Calculated properties

MnPdGe in Pnma; DFT (r2SCAN) (remark: the magnetic order is undecided); maximum local magnetic moment 3.95 μB; saturation magnetisation μ_0M_s 0.00 T; Fermi-level spin polarization magnitude 0.00 %; energetic preference for ferromagnetism over the lowest-lying alternative ordering -3 meV per magnetic atom; vs experiment: MnPdGe (P-62m): net moment 1.17 μB/atom (at 6 K)
BeGeAs2 in I-42d, (001) surface, ending in half a plane of As over BeGe, from the bulk band edges; DFT (r2SCAN); conduction band minimum below the vacuum level 4.4 eV
trigonal In$_2$Ti$_6$N in P$\bar{3}$m1, No. 164; DFT (r2SCAN); G-modulus 65.3 GPa; Young's modulus E 166 GPa; Poisson's coefficient ν 0.27; mass density 6.00 g/cm3; bulk modulus B 119 GPa; universal elastic anisotropy (A$_U$) 0.32
Nb3Cu2 in I4/mmm; DFT (PBEsol) (remark: without LO-TO splitting); highest phonon wavenumber at q = 0 (without LO–TO splitting) 254 1/cm
tetragonal MnCuTe$_4$O$_{10}$ in P4$_2$/nbc, No. 133; hybrid DFT (HSE06); calculated electronic band gap 3.3 eV
rhombohedral ordered Hg$_{0.25}$Cd$_{0.75}$Se$_2$ in R$\bar{3}$, No. 148; G0W0 with spin-orbit coupling; calculated electronic band gap 1.1 eV
trigonal GaLi$_4$Br$_5$ in P3m1, No. 156; hybrid DFT (HSE06); calculated electronic band gap 2.9 eV
monoclinic RuRhBa$_2$O$_6$ in C2/m, No. 12; DFT (r2SCAN); spin-wave bandwidth 44 meV
hexagonal Ga$_2$Yb in P6$_3$/mmc, No. 194; r2SCAN + spin-orbit coupling (remark: The undoped crystal's own electrons and holes change the coefficient by 10 μV/K or more up to 10²¹ per cm³ at 300 K, up to 10²¹ at 600 K and up to 10²¹ at 900 K, and the second set's often at heavier doping and lower temperature too. Those values, of which some even have their sign reversed, hang on the overlap, and on giving electrons and holes the same relaxation time. r2SCAN can close a real gap); Seebeck coefficient S of the undoped material at 300 K -59 uV/K; Seebeck coefficient S of the undoped material at 600 K -72 uV/K; Seebeck coefficient S of the undoped material at 900 K -72 uV/K
monoclinic In$_2$Sr$_2$O$_5$ in C2/m, No. 12, positive charge carriers (holes); r2SCAN + spin-orbit coupling; Seebeck coefficient at 600 K and a carrier concentration of 1e+18 cm⁻³ 763 uV/K; Seebeck coefficient at 600 K and a carrier concentration of 1e+19 cm⁻³ 564 uV/K; Seebeck coefficient at 600 K and a carrier concentration of 1e+20 cm⁻³ 367 uV/K; Seebeck coefficient at 600 K and a carrier concentration of 1e+21 cm⁻³ 176 uV/K
monoclinic PdP$_2$O$_6$ in C2/c, No. 15; hybrid DFT (HSE06); calculated direct band gap 3.98 eV; calculated fundamental gap including spin–orbit effects 3.86 eV
orthorhombic CdLaCsTe$_3$ in Cmcm, No. 63; r2SCAN+rVV10; bulk modulus B 20 GPa
monoclinic SnSr$_5$Se$_6$ in C2/m, No. 12; r2SCAN+rVV10; ratio of bulk to shear moduli (K/G) 1.63; speed of sound (longitudinal) 4.28 km s⁻¹; transverse wave speed c$_T$ 2.49 km s⁻¹; v$_m$ 2.76 km s⁻¹; Debye temperature (Θ$_D$) 264 K; κ$_L$,min 0.53 W m⁻¹ K⁻¹
orthorhombic ReCsO$_4$; DFT (r2SCAN); second-order elastic constant C$_{11}$ 20.8 GPa; second-order elastic constant C$_{12}$ 15.5 GPa; second-order elastic constant C$_{13}$ 7.3 GPa; second-order elastic constant C$_{22}$ 31.4 GPa; second-order elastic constant C$_{23}$ 12.7 GPa; second-order elastic constant C$_{33}$ 31.1 GPa
Pr$_2$O$_2$S (0001) covered by SiO$_2$ (001) (I$\bar{4}$2d); r2SCAN+rVV10; W$_{sep}$ 2.47 J m⁻²; shortest interatomic distance across the interface 1.62 Å; interface dipole (ID) 2.45 eV
MgCd2ZnSe4 in I-42m; hybrid DFT (HSE06); calculated direct band gap 2.19 eV
trigonal In$_6$N$_3$PAs$_2$ in P3m1, No. 156; DFT (r2SCAN); electronic density of states near the Fermi level (within about 0.4 eV) 0.115 states/eV per atom
trigonal Mg$_2$Cs$_3$GeBr$_9$ in P$\bar{3}$m1, No. 164; r2SCAN+rVV10; m$_n$* parallel to the (001) plane 0.31 m₀; m$_e$* along c 0.51 m₀
Sc2Cl3 in C2/m; r2SCAN+rVV10; n(Sc 3d) per atom summed over filled states 1.7; occupied Sc 3d band centre relative to the VBM -2.23 eV; n(Cl 3p) per atom summed over filled states 5.4; occupied Cl 3p band centre relative to the VBM -5.50 eV
interface of Zn$_{0.6875}$Mg$_{0.3125}$S$_{0.4375}$Se$_{0.5625}$ with Hg$_{0.125}$Zn$_{0.875}$S$_{0.3125}$Se$_{0.6875}$ on a (001) GaAs substrate; HSE06 + spin-orbit coupling; conduction band offset (Hg$_{0.125}$Zn$_{0.875}$S$_{0.3125}$Se$_{0.6875}$ relative to Zn$_{0.6875}$Mg$_{0.3125}$S$_{0.4375}$Se$_{0.5625}$) -0.431 eV; valence band offset (Zn$_{0.6875}$Mg$_{0.3125}$S$_{0.4375}$Se$_{0.5625}$ relative to Hg$_{0.125}$Zn$_{0.875}$S$_{0.3125}$Se$_{0.6875}$) -0.429 eV; calculated bandgap of Zn$_{0.6875}$Mg$_{0.3125}$S$_{0.4375}$Se$_{0.5625}$ 2.893 eV; calculated bandgap of Hg$_{0.125}$Zn$_{0.875}$S$_{0.3125}$Se$_{0.6875}$ 2.033 eV
CuAlTeSe in Cc; hybrid DFT (HSE06); calculated direct band gap 2.22 eV; calculated fundamental gap including spin–orbit effects 2.10 eV
monoclinic NaICl$_4$ in C2/c, No. 15; r2SCAN+rVV10; n(I 5p) per atom summed over filled states 4.0; n(Cl 3p) per atom summed over filled states 5.4; occupied Cl 3p band centre relative to the VBM -1.86 eV
rhombohedral AlAg$_2$CuY$_4$ in R$\bar{3}$m, No. 166; DFT (r2SCAN); interband ε$_2$ at 0.5 eV 69; interband ε$_2$ at 0.75 eV 31; interband ε$_2$ at 1 eV 19; interband ε$_2$ at 1.25 eV 15; interband ε$_2$ at 1.5 eV 13; interband ε$_2$ at 2 eV 12
rhombohedral Pd$_9$CaBa$_2$ in R$\bar{3}$m, No. 166; DFT (r2SCAN); bulk modulus B 98 GPa